Simulation summary

Q: What does DFT-r2SCAN give for HfTiNbRh (space group P4mm)?
A: The field gradient Vzz (Rh) is -5.58 ×10²¹ V/m² and the field gradient's asymmetry (Rh) is 0.00.

Task: estimate the DFT-HSE06 result for wurtzite indium phosphide (space group P63mc, no. 186).
Answer: electronic permittivity 8.80, refractive index 2.97, birefringence 0.044, reflectance below the gap 0.246 and electronic polarisability 8.79 Å³ per formula unit
Measurements on InP (F-43m) find an electronic permittivity of 9.52 (single crystal, optical value extrapolated to zero energy) and a refractive index of 3.29 (at 1000 nm).

Task: estimate the optB88-vdW result for millerite (nickel(II) sulfide) (space group R3m, no. 160).
Answer: lattice constant a 9.590 Å and lattice constant c 3.162 Å
Measurements on NiS (R3m) find a = 9.62, c = 3.149 Å (millerite, 298 K, X-ray powder diffraction).

Task: estimate the DFT-r2SCAN result for monoclinic Zr2Pd3Pt4 (space group C2/m, no. 12).
Answer: volume 16.2 Å³/atom

Task: estimate the DFT-PBEsol result for monoclinic Cr3Pd7 (space group C2/m, no. 12) (spin-polarized, FM).
Answer: formation energy 0.00 eV/atom

Task: estimate the r2SCAN+rVV10 shifted to the HSE06 gap result for rhombohedral Tl4Dy3BiS8 (space group R-3m, no. 166) (remark: 4f levels left out).
Answer: theoretical onset above band gap 0.79 eV, onset of direct absorption at 10 per μm 2.92 eV, direct absorption at 589 nm 0.00 per μm and efficiency of an ideal solar cell 0.5 μm thick by direct absorption 9.4 %

Q: What does DFT-r2SCAN give for monoclinic Ba4AgN (space group P21/c, no. 14)?
A: The field gradient Vzz (Ag) is -8.00 ×10²¹ V/m², the field gradient's asymmetry (Ag) is 0.42, the field gradient Vzz (N) is -0.50 ×10²¹ V/m², the field gradient's asymmetry (N) is 0.25, the quadrupole coupling size (N) is 0.245 MHz and the highest NQR line (N) is 0.199 MHz.

Task: estimate the DFT-r2SCAN result for trigonal TlPt2Se3 (space group P-3m1, no. 164).
Answer: distance to the next valence band 0.47 eV

Task: estimate the DFT-r2SCAN result for trigonal Ca2Ni3 (space group P-3m1, no. 164).
Answer: lowest optical phonon at the zone centre (negative if imaginary) 82.17 cm⁻¹

Task: estimate the DFT-r2SCAN result for tetragonal Mn5GeB2(0 0 1) surface (space group I4/mcm, no. 140) (outermost layer half a layer of Ge, subsurface 2 Mn).
Answer: moment within spheres of topmost atoms (Mn) 3.14 μB

Q: What does DFT-r2SCAN give for hexagonal Zr3Ti3Ge2Si (space group P-62m, no. 189)?
A: The states at the Fermi level is 0.53 per eV per atom.

Q: What does DFT-r2SCAN give for Li3Zn2 (space group R-3m)?
A: The field gradient Vzz (Zn) is 1.40 ×10²¹ V/m², the field gradient's asymmetry (Zn) is 0.00, the quadrupole coupling size (Zn) is 4.14 MHz and the highest NQR line (Zn) is 1.24 MHz.

Task: estimate the r2SCAN+U result for monoclinic Mn7V5O16 (space group P21/c, no. 14).
Answer: energy above hull 12 meV/atom and density 4.75 g/cm³

Task: estimate the PET-MAD-S 1.6 (machine-learned potential) result for trigonal BaZnO2 (barium zincate) (space group P3121, no. 152).
Answer: volume 16.8 Å³/atom
In experiments on it, the volume is 16.84 Å³/atom (diffraction).

Task: estimate the DFT (LDA) result for KClF6 (space group R-3) (remark: doubtful).
Answer: mean electron effective mass 2.63 m_e

Q: What does r2SCAN+rVV10 give for trigonal LiNpSnCl6 (space group P-31c, no. 163)?
A: The hole mass (in the ab plane) is 26 m_e and the hole mass (along c) is 21 m_e.

Q: What does DFT-HSE06 give for anti-CdI2-type CW2?
A: The volume is 12.4 Å³/atom.

Task: estimate the DFT-r2SCAN result for monoclinic Ti4Ta5Nb4 (space group C2/m, no. 12).
Answer: net magnetic moment 0.00 μB/atom

Q: What does r2SCAN+rVV10 give for amorphous Ge0.5S0.3Sb0.14Si0.06 (remark: a learned potential made the glass; this method failed its lab check; its conductivities tend to be low)?
A: The Allen-Feldman thermal conductivity at 300 K is 0.228 W/(m K) and the thermal diffusivity at 300 K is 0.150 mm²/s.

Q: What does r2SCAN+rVV10 give for hexagonal RbAuTe (space group P63/mmc, no. 194) (elements: metals) (remark: another defect is cheaper)?
A: The energy of the cheapest swap of two unlike atoms is 2.74 eV.

Task: estimate the HSE06 with spin–orbit coupling result for BiSb3Te6 (space group Cm).
Answer: undoped Seebeck coefficient (third, 300 K) 282 μV/K, undoped Seebeck coefficient (third, 600 K) 245 μV/K and undoped Seebeck coefficient (third, 900 K) 198 μV/K

Task: estimate the r2SCAN with spin–orbit coupling result for electrons in Si(PO4)(OH) (space group C2/c).
Answer: Seebeck coefficient at 600 K (doping 1e+18 per cm³) -489 μV/K, Seebeck coefficient at 600 K (doping 1e+19 per cm³) -294 μV/K and Seebeck coefficient at 600 K (doping 1e+20 per cm³) -121 μV/K

Task: estimate the r2SCAN+rVV10 result for cubic Na3AsSe3 (space group P213, no. 198).
Answer: shear modulus 13 GPa and Young's modulus 32 GPa

Task: estimate the SevenNet-0 (machine-learned potential) result for Ir2PdMg3 (space group Cmmm).
Answer: lowest optical phonon at the zone centre (negative if imaginary) 27.32 cm⁻¹